With MACE-MPA-0 (machine-learned potential), we obtain for Au$_{2}$In (space group Cmcm, no. 63) (remark: doubtful: it relaxed to a cell whose proportions differ from the given one's by over 8%; without LO-TO splitting) a highest zone-center phonon frequency of 130 cm⁻¹.
Calculations on (NH$_{4}$)$_{2}$CuCl$_{4}$·2H$_{2}$O (space group P4$_{2}$/mnm, no. 136) with r2SCAN+rVV10 (remark: has imaginary modes; without LO-TO splitting) yield a highest zone-center phonon frequency of 3381 cm⁻¹.
Calculations on TiNiSi$_{4}$ (space group R$\bar{3}$m, no. 166) (uniaxially strained by -1.5% along [11$\bar{2}$0]) with DFT-r2SCAN (remark: without LO-TO splitting) yield a highest zone-center phonon frequency of 424 cm⁻¹.
Calculations on InTaO$_{4}$ (indium tantalate) (space group Cmmm, no. 65) (uniaxially strained by +1% along [100]) with DFT-r2SCAN (remark: without LO-TO splitting) yield a highest zone-center phonon frequency of 799 cm⁻¹. In experiments on unstrained InTaO4 (P2/c), the highest zone-centre phonon is 829 cm⁻¹ (powder, Raman scattering).
With DFT-HSE06, we obtain for AuCu$_{4}$Sb (space group F$\bar{4}$3m, no. 216) (remark: without LO-TO splitting) a highest zone-center phonon frequency of 287 cm⁻¹.
Calculations on ordered In$_{0.4}$Ga$_{0.6}$Sb (space group R3m, no. 160) with DFT-PBEsol (remark: without LO-TO splitting) yield a highest zone-center phonon frequency of 212 cm⁻¹.
With DFT-PBEsol, we obtain for Nb$_{3}$Ag$_{2}$ (space group P6$_{3}$/mmc, no. 194) (remark: without LO-TO splitting) a highest zone-center phonon frequency of 245 cm⁻¹.
With PET-MAD-S 1.6 (machine-learned potential), we obtain for WInO$_{4}$ (space group Cmmm, no. 65) (+1% (001) biaxial strain) (remark: without LO-TO splitting) a highest zone-center phonon frequency of 850 cm⁻¹.
With DFT-r2SCAN, we obtain for AuGaS$_{2}$ (space group Cc, no. 9) (remark: without LO-TO splitting) a highest zone-center phonon frequency of 400 cm⁻¹.
With DFT-r2SCAN, we obtain for CsSnH (space group Ama2, no. 40) (shear strain of +1.5% between the [010] and [100] directions) (remark: without LO-TO splitting) a highest zone-center phonon frequency of 1568 cm⁻¹.
With r2SCAN+rVV10, we obtain for Ba$_{2}$MgSb$_{2}$ (space group Cmc2$_{1}$, no. 36) (remark: without LO-TO splitting) a highest zone-center phonon frequency of 235 cm⁻¹.
With MACE-MPA-0 (machine-learned potential), we obtain for LiSrZnF6 (space group P312) (+1.5% biaxial strain in the (0001) plane) (remark: without LO-TO splitting) a highest zone-center phonon frequency of 398 cm⁻¹.
Calculations on Rb$_{2}$Na$_{2}$ZrS$_{3}$Se (space group P1, no. 1) with DFT-r2SCAN (remark: without LO-TO splitting) yield a highest zone-center phonon frequency of 386 cm⁻¹.
With DFT-PBEsol, we obtain for HfZrZn12In2 (space group I4/mmm) (remark: without LO-TO splitting) a highest zone-center phonon frequency of 221 cm⁻¹.
With DFT-PBEsol, we obtain for ordered Ga$_{0.75}$Al$_{0.25}$Sb (space group Amm2, no. 38) (uniaxially strained by +1.2% along [001]) (remark: without LO-TO splitting) a highest zone-center phonon frequency of 319 cm⁻¹.
Calculations on ordered Cs$_{0.5}$Rb$_{0.5}$HI$_{2}$ (space group I422, no. 97) with DFT (LDA) (remark: without LO-TO splitting) yield a highest zone-center phonon frequency of 1023 cm⁻¹.